Formula & Symmetry & System & Functional & Remark & Result & expt. \\
\hline
Cu3Co2PtNi2 & Fmmm & - & GGA-PBEsol & - & density of electronic states g(E) within roughly 0.2 eV on either side of the Fermi level 1.439 states/eV per atom; spin polarisation near the Fermi level -73.96 %; Voigt–Reuss–Hill shear modulus 79.96 GPa; Hill Young's modulus EH 212.6 GPa; maximum spin magnetic moment on a single atom 1.653 μB; Poisson's ratio from the Hill-averaged bulk and shear moduli 0.329 & - \\
tetragonal Pd6SbTe2 & #107 & - & r²SCAN & - & DOS(EF) 0.45 per eV per atom & - \\
cubic CsCdBr3 (cesium cadmium bromide) & #221 & - & r²SCAN & - & formation enthalpy -1.48 eV atom⁻¹ & CsCdBr3 (P63/mmc): formation enthalpy = -743 kJ/mol (powder, 298.1 K, solution calorimetry) \\
tetragonal Ca2RhAg intermetallic & #123 & - & r²SCAN & - & electric field gradient Vzz at Ca -1.70 ×10²¹ V/m²; asymmetry parameter of the electric field gradient at Ca 0.40; Ca quadrupolar coupling constant CQ (absolute value) 1.68 MHz; position of the highest-frequency peak in the calcium NQR spectrum 0.354 MHz; electric field gradient Vzz at Rh -3.84 ×10²¹ V/m²; asymmetry parameter of the electric field gradient at Rh 0.00 & - \\
orthorhombic TiSn3O8 (titanium tin oxide) & #71 & T = 300 K & r²SCAN & - & third-order force as a percentage of the second-order force for classical thermal displacements 14; four-phonon percentage of the total scattering rate of heat-carrying phonons 4; tunnelling contribution as a percentage of thermal conductivity 2 & - \\
tetragonal ordered Ba0.125Sr0.5Ca0.375 & #129 & - & r²SCAN & - & ⟨q_Bader⟩(Ba) 0.39 e; ⟨q_Bader⟩(Sr) 0.40 e; ⟨q_Bader⟩(Ca) -0.66 e & - \\
wurtzite GaN & #186 & Sn–Be complex (Sn_{Ga}–Be_{Ga}) & HSE & - & net spin moment at charge 0 0 μB & - \\
tetragonal YScV2O8 (yttrium scandium vanadium oxide) & #82 & -1.5% isotropic strain within the (001) plane & GGA-PBEsol & - & lowest q = 0 optical phonon frequency ν_opt (minus sign if imaginary) 146.0 cm⁻¹; average high-frequency dielectric constant 5.596; long-wavelength refractive index n∞ averaged over polarisation directions 2.365; linear birefringence (e-ray index minus o-ray index) -0.130 & - \\
clinopyroxene ZnSiO3 & C2/c & - & r²SCAN shifted to the HSE06 gap & - & refractive index at 589 nm in a direction 4° from the a axis 1.69; b-axis refractive index at 589 nm 1.70; principal refractive index at 589 nm (axis nearly normal to the ab plane) 1.73 & ZnSiO3 (amorphous): refractive index = 1.65 (at 589 nm) \\
zinc-blende BP & #216 & Mn replacing B, 1/27 substitution & HSE & - & calculated largest spacing between adjacent energy levels near the Fermi level 1.908 eV; calculated gap between the highest occupied and lowest unoccupied levels 1.908 eV & undoped BP (F-43m): band gap = 2.0 eV (298 K) \\
monoclinic Cs3Y2NpTe6 (cesium yttrium neptunium telluride) & #12 & - & HSE & - & calculated band gap 1.82 eV & - \\
tetragonal Sr2Ir3AuGa4 intermetallic & #115 & - & r²SCAN & - & color coordinate L* 80; colour parameter a* 3; CIE 1976 b* coordinate 0.00; CIELAB chroma C* 3 & - \\
orthorhombic La3Y3Zn3AlIn2 & #44 & - & GGA-PBEsol & without LO-TO splitting & highest Γ-point phonon frequency 237 cm⁻¹ & - \\
V2O5 (001) covered by SrGd2O4 (100) & - & - & r²SCAN+rVV10 & - & separation work 0.80 J m-2; shortest film–substrate distance 2.47 Å; potential step due to the interface dipole -3.07 eV & - \\
trigonal KNaSO4 & #164 & hole carriers & r²SCAN+SOC & The holes are so heavy that they may hop rather than move in bands, which the calculation assumes & thermopower S with 1e+18 carriers/cm³ at 900 K 898 μV/K; thermopower S with 1e+19 carriers/cm³ at 900 K 700 μV/K; thermopower S with 1e+20 carriers/cm³ at 900 K 501 μV/K; thermopower S with 1e+21 carriers/cm³ at 900 K 303 μV/K & - \\
rhombohedral Y3PdAu intermetallic & #146 & - & r²SCAN & - & theoretical density 7.50 g/cm3; E_hull (compound itself excluded from the hull) 51 meV per atom; cohesive energy per atom 4.72 eV atom⁻¹; N(EF) 1.04 per eV per atom & - \\
tetragonal ZnIn2Se4 (zinc indium selenide) & #111 & - & r²SCAN+rVV10 & - & calculated band gap 1.39 eV & ZnIn2Se4 (thiogallate, I-4): band gap = 1.74 eV (300 K, indirect, optical) \\
AuSn (0001)/Bi2Ti4O11 (100) & - & - & r²SCAN+rVV10 with HSE06 band edges & this method failed a lab check: a barrier's change between two metals on one substrate & Schottky barrier to the conduction band 0.72 eV; Schottky barrier to the valence band 2.84 eV & - \\
monoclinic Li2ZnGeS4 & #7 & - & r²SCAN & signs depend on the cell's orientation & piezoelectric strain coefficient d11 -4.2 pC/N; piezoelectric strain coefficient d12 1.2 pC/N; piezoelectric strain coefficient d13 3.9 pC/N; piezoelectric strain coefficient d15 -0.6 pC/N; piezoelectric strain coefficient d24 0.6 pC/N; piezoelectric strain coefficient d26 7.6 pC/N & - \\
orthorhombic TaW2B3 (tantalum tungsten boride) & #63 & - & r²SCAN & - & net magnetic moment μ 0.00 μ_B/atom & - \\
tetragonal SrGd2PtO5 (strontium gadolinium platinum oxide) & #127 & - & r²SCAN & - & number of electrons in occupied 5d states per Gd atom 1.3; gadolinium 5d band centre (filled states only, valence band top at zero) -3.58 eV; number of electrons in occupied 4f states per Gd atom 7.1; gadolinium 4f band centre (filled states only, valence band top at zero) -3.36 eV; number of electrons in occupied 5d states per Pt atom 8.3; platinum 5d band centre (filled states only, valence band top at zero) -2.66 eV & - \\
monoclinic LiCu3MnTeO6 & #5 & start: HSE06 & DFT (HSE06) & - & HSE06 band gap before the G0W0 quasiparticle correction 1.97 eV & - \\
monoclinic Ag2In2SeS3 & #5 & - & AMSET without the carriers' screening of phonons (r²SCAN's bands fitted to HSE06's, with spin-orbit coupling) & - & POP share of the total electron scattering rate at 600 K (pure crystal) 92 %; AMSET n-type PF_best/PF_worst at 600 K and the optimal doping for the best axis 1.1; AMSET power factor at 600 K and optimal electron doping along the most favourable axis 4.7 μW/(cm K²); σ (AMSET, ne = 10¹⁹ cm⁻³, T = 600 K) 156 S/cm; μe (n = 10¹⁹ cm⁻³, 600 K, AMSET) 97 cm2/V·s & - \\
monoclinic Ba8PtGa2 intermetallic & #12 & - & r²SCAN+rVV10 & - & DOS(EF) 0.63 per eV per atom & - \\
tetragonal ScHf4In5 intermetallic & #123 & - & r²SCAN & - & Drude plasma energy ħΩ_p 4.77 eV; √⟨v_F²⟩ 5.83 ×10⁵ m/s; ρλ 13.3 ×10⁻¹⁶ Ω m²; min. plasma freq. 3.42 eV; plasma frequency along the direction where it is highest 5.31 eV; electrical resistivity times electron mean free path (ρ·λ) for transport along the best axis 10.9 ×10⁻¹⁶ Ω m² & - \\
monoclinic K2VBr4Cl2 & #12 & - & r²SCAN+U+rVV10 & - & dNN(V–Cl) 2.25 Å; dNN(V–Br) 2.52 Å; dNN(K–Cl) 3.28 Å & - \\
tetragonal Fe3Rh12Ga intermetallic & #123 & - & r²SCAN & - & electric field gradient Vzz at Ga 0.21 ×10²¹ V/m²; asymmetry parameter of the electric field gradient at Ga 0.00; Ga quadrupolar coupling constant CQ (absolute value) 0.861 MHz; position of the highest-frequency peak in the gallium NQR spectrum 0.430 MHz & - \\
monoclinic KPd2Bi2 intermetallic & #12 & - & r²SCAN+rVV10 & - & volume 26.5 Å3/atom & - \\
crystalline Ni/HfSiO4 gate stack & - & - & r²SCAN with HSE06 band edges & a learned potential made the glass; doubtful & Schottky barrier to the valence band 4.053 eV & - \\
Sr2Cu(OH)6 & P21/c & - & r²SCAN shifted to the HSE06 gap & - & long-wavelength index of refraction 1.67; high-frequency dielectric constant 2.78; real part of the complex refractive index at 589 nm 1.68; Δn (long-wavelength limit) 0.032; birefringence value (Δn) at λ = 589 nm 0.036; V-number 59 & - \\
ullmannite-type BiIrSe & - & - & r²SCAN & - & specific heat at constant volume at 298 K 0.149 kJ/(kg K) & - \\
Fm-3m RbF(100) on Pnma Sb2Se3(100) & - & - & r²SCAN+rVV10 & - & separation work 0.164 J m-2; shortest film–substrate distance 3.29 Å; potential step due to the interface dipole -0.599 eV & - \\